Calculated properties

Na2KBN2 (I4/mmm, #139)
functional: DD-r2SCANH
theoretical direct band gap: 4.879 eV

SnZnLi2Se4 (Pc, #7), Sn on the Zn site (SnZn), Δμ at the growth limit of lowest defect ΔHf
functional: r2SCAN with HSE06 band edges
defect formation energy of the +2 charge state for EF at the valence band edge: -1.62 eV
defect formation energy of the +1 charge state for EF at the valence band edge: -0.46 eV
defect formation energy of the 0 charge state for EF at the valence band edge: 0.95 eV
defect formation energy of the -1 charge state for EF at the valence band edge: 3.37 eV
defect formation energy of the -2 charge state for EF at the valence band edge: 5.89 eV

Ga8As7P (F-43m, #216)
functional: r2SCAN meta-GGA
average linear thermal expansion coefficient at 100 K: 2.8 10⁻⁶/K
average linear thermal expansion coefficient at 200 K: 5.6 10⁻⁶/K
average linear thermal expansion coefficient at 300 K: 6.4 10⁻⁶/K
average linear thermal expansion coefficient at 400 K: 6.7 10⁻⁶/K
average linear thermal expansion coefficient at 500 K: 6.9 10⁻⁶/K
average linear thermal expansion coefficient at 700 K: 7.1 10⁻⁶/K

rock-salt ThGe (100)/monoclinic tantalum diarsenide (10-1) stack
functional: r2SCAN+rVV10
interfacial work of separation: 1.47 J/m^2
shortest distance across the interface: 2.39 angstrom
CPD: -1.16 eV

α-Al2O3, Mg-Zr pair (MgAl–ZrAl)
functional: PBE0
pairing energy for (Mg_Al-Zr_Al)^+ formed from Mg_Al^0 + Zr_Al^+ (positive if bound): 0.26 eV
pairing energy for (Mg_Al-Zr_Al)^0 formed from Mg_Al^- + Zr_Al^+ (positive if bound): 0.57 eV
pairing energy for (Mg_Al-Zr_Al)^- formed from Mg_Al^- + Zr_Al^0 (positive if bound): 0.14 eV
pairing energy for (Mg_Al-Zr_Al)^2- formed from Mg_Al^- + Zr_Al^- (positive if bound): -0.41 eV

As2SO6 (P21212), interstitial As, in the growth that favours it most
functional: r2SCAN+rVV10 with HSE06 band edges
remark: further charges may be stable
defect formation energy E^f for a mid-gap Fermi level: 3.18 eV

HgI (I4/mmm, #139), -3% isotropic strain within the (001) plane
functional: rev-vdW-DF2
cell volume per atom: 33.7 Å³/atom
measured: unstrained HgI (I4/mmm): volume 35.39 Å³/atom (diffraction)

SiAsS (P2/m, #10), (001) face
functional: r2SCAN+rVV10
surface electron affinity Eea calculated with a semilocal XC functional: 4.23 eV
surface ionisation potential from a semi-local functional: 5.15 eV

WBa3O6 (C2/m, #12)
functional: r2SCAN meta-GGA
maximum polar-mode LO frequency ωLO: 674 cm⁻¹

V3AsN (Cmcm, #63)
functional: r2SCAN meta-GGA
V 3d orbital occupancy per atom: 3.8
band center ε_3d − EF of occupied V states: -2.34 eV
As 4s orbital occupancy per atom: 1.6
band center ε_4s − EF of occupied As states: -12.55 eV
As 4p orbital occupancy per atom: 3.8
band center ε_4p − EF of occupied As states: -4.64 eV

Sb4O2S3 (P-1, #2)
functional: r2SCAN+rVV10
shear elastic modulus: 9.8 GPa
modulus of elasticity in tension: 25.1 GPa
negative ratio of transverse to axial strain: 0.28
density ρ: 4.75 g/cm³
bulk modulus: 15.0 GPa
A^U: 4.9

1T-HfSe2, temperature: 600, bands: hse06, carriers: holes, doping: 19
functional: strained cells' stresses (r2SCAN+rVV10)
longitudinal elastic constant cl (input to AMSET): 68 GPa